Measured properties

Experiment gives ZnCr2O4 (zincochromite, spinel type, Fd-3m, Z = 8) a unit cell volume of 582.6 Å³. Experiments find that Th6Mn23 (Fm-3m, Z = 4, back-reflection X-ray powder camera) has a unit cell volume of 1964 Å³. Experiment gives DyRu4B4 (LuRu4B4 type, I41/acd, 72 atoms per cell) a unit cell volume of 832.3 Å³. Experiments find that Y3Si2ClO8 (Pnma, 56 atoms per cell, diffraction) has a unit cell volume of 753.2 Å³. Experiment gives TlCoF3 (perovskite, Pm-3m, Z = 1, cubic or pseudocubic perovskite cell) a unit cell volume of 70.86 Å³. Experiment gives Ga41V8 (Ga41V8 type, R-3, hexagonal axes, Z = 3) a unit cell volume of 2505 Å³. Experiment gives K3EuGe3H2O10 (Pnma, 76 atoms per cell, 296 K, diffraction) a unit cell volume of 1148 Å³. Experiments find that H10C3SN3Cl (P-1, 36 atoms per cell, 293 K, diffraction) has a unit cell volume of 363.5 Å³.